DFT results

According to r2SCAN with HSE06 band edges, a vacancy on the zirconium sublattice in ordered Hf₀.₂₅Zr₀.₇₅O₂ in #1 (1a (0.0, 0.5, 0.56), allowed μi giving the lowest defect ΔHf) has an energy of defect formation with the Fermi level at the gap centre of 2.34 eV.

According to HISS, Sn₂P₂Se₆ in #14 (cell and ions relaxed in r2SCAN+rVV10) has a theoretical electronic band gap of 1.93 eV. Experimentally, it has a band gap of 1.73 eV (single crystal).

According to r²SCAN, Pt₅TiSi in #123 has a D_calc of 16.39 g/cm^3, an energy relative to competing phases of -29 meV atom⁻¹, an energy of cohesion of 6.29 eV/atom and a D(EF) of 0.20 per eV per atom.

According to r²SCAN, YAsO in #44 has an avg. Bader charge (Y) of 2.12 e, an avg. Bader charge (As) of -0.68 e and an avg. Bader charge (O) of -1.44 e.

According to r²SCAN, YPt2GeSi in P4/nmm has a principal component of the electric field gradient at the yttrium site of 3.90 ×10²¹ V/m², an yttrium electric field gradient (EFG) asymmetry parameter of 0.00, a principal component of the electric field gradient at the germanium site of -6.13 ×10²¹ V/m², a germanium electric field gradient (EFG) asymmetry parameter of 0.00, a size of the Ge NMR quadrupolar coupling CQ of 29.0 MHz and a highest NQR transition frequency for Ge of 4.84 MHz.

According to HSE, NiBaSe₂O₈ in #148 has an imaginary refractive index (589 nm) of 0.000.

According to r2SCAN with HSE06 band edges, Mn on Sr's site in Sr2O(CN2) in R-3m has a transition level ε(1+/0) measured from the VBM of 1.63 eV, a transition level ε(1+/0) measured down from the CBM of 3.29 eV, a transition level ε(0/1-) measured from the VBM of 4.23 eV, a transition level ε(0/1-) measured down from the CBM of 0.68 eV, a transition level ε(1-/2-) measured from the VBM of 4.63 eV and a transition level ε(1-/2-) measured down from the CBM of 0.28 eV.

At the HSE level, Ga₃Ba₃N₅ in #2 shows an atomic volume of 16.9 Å³ per atom. In the lab, Ga3Ba3N5 (C2/c) shows a volume of 17.38 Å³/atom (293 K, diffraction).

According to r²SCAN, CrV₄Si₃ in #140 has a plasma energy of 1.75 eV, a Fermi velocity vF (rms) of 1.51 ×10⁵ m/s, a ρλ of 26.9 ×10⁻¹⁶ Ω m², a lowest free-carrier plasma energy of 1.61 eV, a max. plasma freq. of 2.00 eV and a resistivity scaling figure of merit ρλ for the best axis of 21.5 ×10⁻¹⁶ Ω m².

At the HSE06+BSE level, MgCa₂TeO₆ in #12 shows an Eb^exc of the direct-exciton ground state of 0.745 eV and a n_BSE(589 nm) of 1.969.

At the GGA-PBEsol level, alpha-TeVO₄ (001) (t_film = 18.1 Å) shows a surface electron affinity χ of 4.78 eV.

At the HSE level, chlorine incorporated on the sulfur sublattice in InAuS in #14 (remark: further charges may be stable) shows a transition level ε(1+/0) measured from the VBM of 1.37 eV and a transition level ε(1+/0) measured down from the CBM of 0.02 eV.

According to r²SCAN, RhHoSr₃O₆ in #167 (T = 300 K) has a 100 × F_cubic/F_harmonic at classical thermal displacements of 14, a four-phonon scattering as a percentage of all scattering of heat-carrying phonons of 4 and a coherence contribution to lattice thermal conductivity in percent of 8.

At the r2SCAN+rVV10 level, amorphous Si66Na34 oxide (remark: a learned potential made the glass) shows a harmonic heat capacity at 100 K of 0.337 J/(g K), a harmonic heat capacity at 150 K of 0.496 J/(g K), a harmonic heat capacity at 200 K of 0.620 J/(g K), a harmonic heat capacity at 250 K of 0.720 J/(g K), a harmonic heat capacity at 300 K of 0.802 J/(g K) and a harmonic heat capacity at 400 K of 0.925 J/(g K).

According to r²SCAN, an amorphous Tb₂O₃ gate dielectric on 4H-SiC (remark: a learned potential made the glass) has a density ρ of the insulating film of 7.70 g/cm^3 and a high-frequency dielectric constant of the insulator of 3.81.

At the r2SCAN+rVV10 level, Y₃AsTe₂ in #71 shows a C44 of 27.6 GPa, a C55 of 72.1 GPa and a C66 of 25.5 GPa.